La2CuGaSe5 (space group Cmc2_1, orthorhombic), Cu_Ga, in the growth limit that most favours this defect by r²SCAN+rVV10 with HSE06 band edges (remark: further charges may be stable) => E_form (EF at midgap) 0.71 eV
MnGe3Br8 (space group R-3m) by r²SCAN+U+rVV10 => stiffness matrix element C11 48.4 GPa, stiffness matrix element C12 15.6 GPa, stiffness matrix element C13 10.0 GPa, stiffness matrix element C33 23.9 GPa, stiffness matrix element C44 6.0 GPa, stiffness matrix element C14 0.7 GPa
Sc2IrPd (space group P4/mmm, tetragonal) by MACE-MPA-0 (machine-learned potential) (remark: without LO-TO splitting) => highest phonon wavenumber at q = 0 (without LO–TO splitting) 266 cm⁻¹
CsTl2TiBr6 (space group C2/m, monoclinic) by HSE => calculated smallest valence-to-conduction band separation at the same k-point 2.72 eV, bandgap calculated with spin–orbit coupling (SOC) 2.63 eV
LuMnO3 (space group Pnma), at 300 K by r²SCAN+U => lattice thermal conductivity κL of an individual 100 nm crystallite along the a axis 2.8 W/mK, intragrain lattice thermal conductivity along b for a grain size of 100 nm 3.9 W/mK, lattice thermal conductivity κL of an individual 100 nm crystallite along the c axis 3.4 W/mK
W4Mo5 (space group I4/mmm, tetragonal) by r²SCAN => hyperbolic bandwidth 0.00 eV, chroma C* 1, lightness L* 80.1, a* (+ red, − green) 1, b* value 0.0, lowest plasma energy Ep over electric-field directions 7.53 eV
KFeF4 (space group Cmcm, orthorhombic) by r²SCAN+U => stiffness matrix element C11 152 GPa, stiffness matrix element C12 27.8 GPa, stiffness matrix element C13 25.9 GPa, stiffness matrix element C22 50.8 GPa, stiffness matrix element C23 26.7 GPa, stiffness matrix element C33 135 GPa
Zr8Al4C11 (space group R-3m) by r²SCAN => total magnetic moment per atom 0.00 Bohr magnetons per atom
Ir3Co4 (space group Immm, orthorhombic) by SevenNet-0 (machine-learned potential) => ΔHf 0.03 eV atom⁻¹
P213 RhSi(110) on Fd-3m Si(110) by r²SCAN+rVV10 => closest atomic contact across the interface 2.26 Å, interface dipole (ID) 0.03 eV
YGa2 on Si(110) by r²SCAN => interfacial energy per unit area (γ_int) 0.76 J/m2
Cd2TeSe (space group I-42d), interstitial Se by r²SCAN+rVV10 with HSE06 band edges (remark: further charges may be stable) => (2+/0) defect level above the top of the valence band 0.23 eV, (2+/0) defect level below the bottom of the conduction band 1.24 eV
IrAlS (space group Pmn2_1, orthorhombic) by HSE => calculated E_gap 1.26 eV
Ag2CoGaF7 weberite by r²SCAN+U shifted to the HSE06 gap => RI (long-wavelength limit) 1.60, ε_inf 2.55, n(589 nm) 1.61, long-wavelength birefringence 0.006, refractive-index anisotropy at 589 nm 0.007, Abbe number (νd) 47
TeO3 (space group R-3c, rhombohedral), Te 3d5/2 by HSE => binding energy with respect to the top of the valence band 570.81 eV
Li5AlTc8N16 (space group C2/m, monoclinic) by r²SCANh => total magnetic moment per atom 0.00 Bohr magnetons per atom
KNa2MnS4 (space group I-42m, tetragonal) by r²SCAN+rVV10 => total magnetic moment per atom 0.00 Bohr magnetons per atom
Cd3Hg3Se5Te (space group C2/m, monoclinic) by HSE => calculated E_gap 0.00 eV
In5SnSb3Te (space group P1, triclinic) by HSEsol => mean atomic volume 34.4 A^3/atom
junction between YLuO3 and CaZr0.75Ti0.25O3 on a (001) CaZr0.75Ti0.25O3 substrate by a dielectric-dependent hybrid + spin-orbit coupling => valence-band edge of YLuO3 above that of CaZr0.75Ti0.25O3 0.808 eV, calculated Eg(YLuO3) 6.311 eV, calculated Eg(CaZr0.75Ti0.25O3) 4.994 eV
Sn5Ge5Si2 (space group Cm, monoclinic), neutral Va_Si (site 2 of 2), 36 atoms per supercell by r²SCAN+SOC (remark: doubtful: a label or description may not fit the structure that was computed) => average DOS within approximately ±0.4 eV of the Fermi level 0.184 states/eV per atom
Ag2Al2SnS6 (space group C2/m, monoclinic) by r²SCAN => electric field gradient Vzz at Sn -5.11 ×10²¹ V/m², EFG asymmetry parameter η at the Sn site 0.26
SrFe12O19 (space group P63/mmc) by r²SCAN+U (remark: without LO-TO splitting) => highest phonon wavenumber at q = 0 (without LO–TO splitting) 730 cm⁻¹; vs experiment: SrFe12O19 (hexagonal M-type hexaferrite, P63/mmc): highest zone-centre phonon = 734 cm⁻¹ (film, 300 K, Raman)
Gd2Mo2O7 (space group I4_1/a, tetragonal) by Meep, on r²SCAN+U with the gap of HSE06 => WGP extinction ratio at 365 nm 0.9 dB, transmission of the wire grid at 365 nm 94 %
CaHfIr2Al (space group I-4m2, tetragonal) by r²SCAN => electric field gradient Vzz at Al 0.86 ×10²¹ V/m², EFG asymmetry parameter η at the Al site 0.00, size of the Al NMR quadrupolar coupling CQ 3.04 MHz, position of the highest-frequency peak in the aluminum NQR spectrum 0.912 MHz
BaAg3 (space group Pnma, orthorhombic) by r²SCAN => lightness (L*) 81, a* 0.00, b* (CIELAB color) 3, metric chroma C*ab 3
CuZn6Ga2 (space group Immm, orthorhombic) by r²SCAN => ΔHf 0.05 eV atom⁻¹
AlWO4 (space group C2/m) by r²SCAN+U => stiffness matrix element C44 155 GPa, stiffness matrix element C55 254 GPa, stiffness matrix element C66 155 GPa, stiffness matrix element C15 47.7 GPa, stiffness matrix element C25 -36.1 GPa, stiffness matrix element C35 61.2 GPa
Li2USe3 (space group Cmmm, orthorhombic) by r²SCAN => me*[100] 4.9 m₀, effective electron mass in the c direction 8.5 m₀, electron effective mass along b 42 m₀
K2WCl4Br2 (space group I4/m), Nb substituting for W, 1 in 4 by SG4 (remark: doubtful: the cells may be in different spin or electronic states, so their differences needn't come from the stated change) => average DOS within approximately ±0.4 eV of the Fermi level 0.795 states/eV per atom
LaIrSbO6 (space group P312), -4.5% biaxial strain in the (0001) plane by GGA-PBEsol => total magnetic moment per atom 0.11 Bohr magnetons per atom
W2Ta (space group Cmmm, orthorhombic) by PET-OMat-S (machine-learned potential) => mean atomic volume 16.8 A^3/atom